1. Zr13Co2 [P-1]: r2SCAN bulk elastic modulus 96 GPa
2. Ba$_{3}$SrZn$_{3}$Cl$_{14}$ [P31m, trigonal]: SevenNet-l3i5 (machine-learned potential) bulk elastic modulus 31 GPa
3. GaNbF$_{6}$ [R-3, rhombohedral]: r2SCAN bulk elastic modulus 9 GPa
4. AgAl$_{4}$Si [I4$_{1}$/amd, tetragonal]: SevenNet-0 (machine-learned potential) bulk elastic modulus 83 GPa
5. Ti$_{4}$Pd$_{5}$Sb$_{5}$ [I-4, tetragonal]: r2SCAN bulk elastic modulus 118 GPa
6. rock-salt KCl [Fm-3m, cubic]: vdW-DF2 bulk elastic modulus 23 GPa; vs experimental value: bulk modulus = 19.7 GPa (4.2 K)
7. Ba2TiTaO6 [P4/mmm]: r2SCAN bulk elastic modulus 173 GPa
8. Er$_{2}$Fe$_{17}$C$_{3}$ [R-3m, rhombohedral]: r2SCAN bulk elastic modulus 155 GPa